Simulation summary

HSE06 hybrid DFT gives K2AgRhF6 in Fm-3m, No. 225 a calculated Eg of 3.7 eV.

r2SCAN meta-GGA predicts that HfTiSb in I4/mmm has a calculated Eg of 0.0 eV.

HSE06 hybrid DFT predicts that Co4Ni in Immm, No. 71 (-1.2% biaxial strain in the (100) plane) has a calculated Eg of 0.0 eV.

DD-RSH-CAM predicts that Sr4Sb2O in I4mm, No. 107 (+2.4% biaxial strain in the (001) plane, other dimensions held) has a calculated Eg of 1.8 eV.

DFT (PBEsol) gives CrPt5P in P4/mmm, No. 123 (spins parallel) a calculated Eg of 0.0 eV.

revPBE+D3 predicts that Ni3(BO3)2 in Pnnm (remark: D3 may have made this false) has a calculated Eg of 1.2 eV.

HSE06 hybrid DFT predicts that BaCu2F6 in P21/m, No. 11 has a calculated Eg of 4.8 eV.

HSE06+D3 predicts that C4H12Br4FeP in F-43m, No. 216 (at 1.5 GPa) has a calculated Eg of 3.0 eV.

HSE06 hybrid DFT gives CuIn5S8 in C2, No. 5 a calculated Eg of 1.5 eV. When CuIn5S8 (alloy, Fd-3m) is measured, the band gap is 1.28 eV (300 K, photoresponse edge of a surface barrier).

HSE06 hybrid DFT gives BaYCrO4 in Pnma, No. 62 a calculated Eg of 3.1 eV.

evGW@r2SCAN predicts that C4H12I4N2 in P-1, No. 2 (at 9 GPa) has a calculated Eg of 3.4 eV.

N12-SX predicts that SrCd5Se6 in C2/m, No. 12 has a calculated Eg of 1.2 eV.

GW (G₀W₀@r2SCAN) gives BaMgAsF in P4/nmm a calculated Eg of 2.9 eV.

HSE06 hybrid DFT gives CaInSn4 in C2/m, No. 12 a calculated Eg of 0.0 eV.

r2SCAN meta-GGA predicts that YSc2IO8 in Cmmm has a calculated Eg of 2.2 eV.

r2SCAN meta-GGA gives ZrTiFe7 in Cm, No. 8 (remark: doubtful) a calculated Eg of 0.0 eV.

DD-RSH-CAM predicts that LiMgBN2 in I-4m2, No. 119 has a calculated Eg of 5.4 eV.

HSE06 hybrid DFT predicts that Rb2CuVCl6 in P-3m1, No. 164 has a calculated Eg of 1.6 eV.

HSE06 hybrid DFT predicts that K3PaSn2O6 in P-3m1, No. 164 has a calculated Eg of 3.2 eV.

HSE06 hybrid DFT predicts that wurtzite CdSe has a calculated Eg of 1.5 eV. In the lab, it shows a band gap of 1.74 eV (α, 298 K).

HSE06 hybrid DFT gives GdScO3 in Pnma (-3% uniaxial strain along [001], other dimensions held) a calculated Eg of 6.3 eV.

r2SCAN+U gives CsPb2CeCl8 in P2/m, No. 10 a calculated Eg of 2.1 eV.

mBEEF predicts that NbVInC in P-3m1, No. 164 has a calculated Eg of 0.0 eV.

r2SCAN meta-GGA predicts that HfCrB4 in Cmmm, No. 65 has a calculated Eg of 0.0 eV.

HSE06 hybrid DFT predicts that AgW2O2F9 in P2/c has a calculated Eg of 4.8 eV.

r2SCAN meta-GGA predicts that Ti10CoSb5 in I422, No. 97 has a calculated Eg of 0.0 eV.

SCAN+rVV10 gives In4P3As in R-3m a calculated Eg of 0.0 eV.

DD-RSH-CAM predicts that SrC2N2Se2 in C2/c, No. 15 (on the lattice of CaC2N2Se2) has a calculated Eg of 5.3 eV.

HSE06 hybrid DFT gives PrPdP in P63/mmc, No. 194 (remark: 4f levels left out) a calculated Eg of 0.0 eV.

HSE06 hybrid DFT predicts that Rb2TlPuCl6 in P21/c, No. 14 has a calculated Eg of 3.5 eV.

HSE06 hybrid DFT gives LaNi2BiC in Cmcm, No. 63 a calculated Eg of 0.0 eV.

HSE06 hybrid DFT gives CuSc7S5 in Cmcm a calculated Eg of 0.0 eV.